DFT results

1. BiCoO(AsO4) (space group P-1, no. 2): r2SCAN+U ρ_calc 6.56 g/cm3, signed distance to the hull of all other phases (positive above) -26 meV per atom
2. Ta2N (space group P-31m): DFT (r2SCAN) ρ_calc 15.67 g/cm3, signed distance to the hull of all other phases (positive above) -111 meV per atom, E_coh per atom 7.94 eV per atom, N(EF) 0.29 per eV per atom; vs experimental value: Ta2N (P63/mmc): cohesive energy 7.98 eV per atom (atomization enthalpy at 298 K, thermochemical cycle); Ta2N (hexagonal, P63/mmc): density 15600 kg/m³
3. monoclinic NaSbS2 (space group C2/c, no. 15): r2SCAN+rVV10 ρ_calc 3.67 g/cm3, signed distance to the hull of all other phases (positive above) -59 meV per atom, E_coh per atom 3.33 eV per atom; vs experimental value: NaSbS2 (β, NaCl type, high-temperature modification, Fm-3m): density 3.6 g/cm³ (X-ray density)
4. TiRuTe (space group F-43m, no. 216): DFT (r2SCAN) ρ_calc 8.09 g/cm3, signed distance to the hull of all other phases (positive above) 40 meV per atom
5. Zn2BPN4 (space group I-4, no. 82): r2SCAN+rVV10 ρ_calc 5.33 g/cm3, signed distance to the hull of all other phases (positive above) 77 meV per atom, E_coh per atom 4.78 eV per atom
6. K2PbCl6 (space group Fm-3m): r2SCAN+rVV10 ρ_calc 3.29 g/cm3, signed distance to the hull of all other phases (positive above) 15 meV per atom, E_coh per atom 3.01 eV per atom
7. rhombohedral BaTiO3: r2SCAN+rVV10 ρ_calc 6.03 g/cm3, signed distance to the hull of all other phases (positive above) -49 meV per atom, E_coh per atom 6.63 eV per atom; vs experimental value: BaTiO3 (tetragonal, P4mm): density 6.02 g/cm³ (calculated from crystal structure)
8. Rh3Si2Te4 (space group P21/c): r2SCAN+rVV10 ρ_calc 8.04 g/cm3, signed distance to the hull of all other phases (positive above) 30 meV per atom, E_coh per atom 4.64 eV per atom, N(EF) 0.47 per eV per atom
9. ThSe3 (space group Pnma, no. 62): DFT (r2SCAN) ρ_calc 6.42 g/cm3, E_coh per atom 4.97 eV per atom; vs experimental value: ThSe3 (ZrSe3 type, P21/m): density 6.77 g/cm³ (X-ray density from lattice parameters, X-ray diffraction)
10. Ti2Ru (space group I4/mmm, no. 139): DFT (r2SCAN) ρ_calc 7.18 g/cm3, E_coh per atom 5.78 eV per atom, N(EF) 0.94 per eV per atom
11. Ni9S10 (space group P-3m1, no. 164): DFT (PBE) ρ_calc 4.44 g/cm3, signed distance to the hull of all other phases (positive above) 51 meV per atom, E_coh per atom 4.19 eV per atom, N(EF) 0.91 per eV per atom
12. Ac2TiSeS4 (space group P21): r2SCAN+rVV10 ρ_calc 6.15 g/cm3, signed distance to the hull of all other phases (positive above) 14 meV per atom, E_coh per atom 5.57 eV per atom
13. ZrCu4P3 (space group R-3m, no. 166): DFT (r2SCAN) ρ_calc 6.19 g/cm3, signed distance to the hull of all other phases (positive above) 8 meV per atom, E_coh per atom 4.45 eV per atom, N(EF) 0.27 per eV per atom
14. Bi2ScGaO6 (space group R3, no. 146): DFT (r2SCAN) ρ_calc 8.07 g/cm3, E_coh per atom 4.94 eV per atom
15. Sr4MnO5 (space group P-1): r2SCAN+U ρ_calc 5.04 g/cm3, signed distance to the hull of all other phases (positive above) 71 meV per atom
16. NaMg3InS5 (space group C2/m): DFT (r2SCAN) ρ_calc 3.28 g/cm3, signed distance to the hull of all other phases (positive above) 33 meV per atom, E_coh per atom 3.75 eV per atom
17. YSc2OsC4 (space group Immm, no. 71): BEEF-vdW ρ_calc 6.93 g/cm3, N(EF) 0.32 per eV per atom
18. ordered Cs0.2Rb0.6Na0.2H (space group R3m, no. 160): r2SCAN+rVV10 ρ_calc 2.84 g/cm3, signed distance to the hull of all other phases (positive above) 45 meV per atom, E_coh per atom 1.85 eV per atom
19. MnNbI6 (space group P-31m): r2SCAN+U+rVV10 ρ_calc 5.13 g/cm3
20. VZr2N3 (space group I4/mmm, no. 139): DFT (PBEsol) (remark: not the ground state) ρ_calc 6.955 g/cm3, average nearest-neighbor distance 2.151 Å, length of lattice vector a 3.142 Å, cell length c 13.32 Å, mean bond length between the V site and its 6 nearest neighbours 2.212 Å
21. CdS (space group Cmcm, no. 63): DFT (PBE) ρ_calc 4.68 g/cm3, signed distance to the hull of all other phases (positive above) 228 meV per atom, E_coh per atom 2.33 eV per atom; vs experimental value: CdS (P63mc): cohesive energy 2.85 eV per atom (Born-Haber cycle); CdS (hexagonal, P63mc): density 4.83 g/cm³ (293 K)
22. otavite (CdCO3) (space group R-3c, no. 167): DFT (PBEsol) ρ_calc 4.983 g/cm3, average nearest-neighbor distance 1.495 Å, length of lattice vector a 4.960 Å, cell length c 16.18 Å, mean Cd–neighbor distance (6 nearest neighbors) 2.297 Å; vs experimental value: density 5.024 g/cm³ (otavite, X-ray cell), a = 4.92, c = 16.296 Å (X-ray powder diffraction)
23. Ag2PtCl6 (space group R-3): DFT (PBE) ρ_calc 4.06 g/cm3, signed distance to the hull of all other phases (positive above) -63 meV per atom, E_coh per atom 2.66 eV per atom
24. Cs4NiO5 (space group P-1, no. 2): r2SCAN+U ρ_calc 4.55 g/cm3, signed distance to the hull of all other phases (positive above) 42 meV per atom